Simulation summary

| formula | symmetry | case | functional | remark | total magnetic moment per atom [μB per atom] | experiment |
|---|---|---|---|---|---|---|
| AlTc2Mo | Fm-3m, No. 225 | - | r²SCAN | - | 0.00 | - |
| chalcopyrite zinc silicon phosphide | I-42d, No. 122 | - | r²SCAN | - | 0.00 | - |
| InCd2LiSe4 | Pmn21, No. 31 | - | r²SCAN | - | 0.00 | - |
| In5FeCa | P4/mmm, No. 123 | - | r²SCAN | - | 0.00 | - |
| magnesium hafnate (MgHfO3) | R3c, No. 161 | - | r2SCAN+rVV10 | - | 0.00 | - |
| VTl3Na3Br8 | R-3m, No. 166 | - | r2SCAN+U+rVV10 | - | 0.20 | - |
| NiCoSc4 | C2/c, No. 15 | - | r²SCAN | - | 0.00 | - |
| PuKO2 | R-3m, No. 166 | - | r2SCAN+U | - | 0.00 | - |
| TiV2NbO8 | P2/m | at 2.5 GPa | LAK | - | 0.25 | - |
| Ag2NiCl6 | C2/m | - | r2SCAN+U | - | 0.00 | - |
| Pb2TiO5 | P1 | - | r2SCAN+rVV10 | - | 0.00 | - |
| VIrO4 | Cmmm, No. 65 | - | r²SCAN | the magnetic order is undecided | 0.11 | - |
| Ba5Sr5Ca2 | C2/m | - | r²SCAN | - | 0.00 | - |
| Rh3GdB2 | P6/mmm, No. 191 | - | r²SCAN | - | 1.21 | saturation moment per atom = 1.283 μB |
| iron pyroborate (Fe2B2O5) | P-1, No. 2 | - | optB86b-vdW | in its own antiferromagnetic order | 0.00 | - |
| CuRh9V2 | P4/mmm, No. 123 | - | r²SCAN | - | 0.00 | - |
| NbNi4Zn | F-43m | - | r²SCAN | the magnetic order is undecided | 0.07 | - |
| MnFeB3 | Cmcm | (001) surface, 5.9 Å film | r2SCAN+rVV10 | - | 0.84 | - |
| HNiOCl | R3m | (010) surface, 9.7 Å film | r²SCAN | - | 0.50 | - |
| CdMnGeCl6 | P42nm | - | r2SCAN+U+rVV10 | - | 0.00 | - |
| IrY4 | I4/m, No. 87 | - | r²SCAN | - | 0.00 | - |
| rutile (titanium dioxide) | - | - | HSE06+D3 | - | 0.00 | - |
| NbVO4F2 | P63/mmc | - | r2SCAN+rVV10 | - | 0.00 | - |
| MgCo2P2O8F2 | P-1, No. 2 | - | r2SCAN+U | - | 0.00 | - |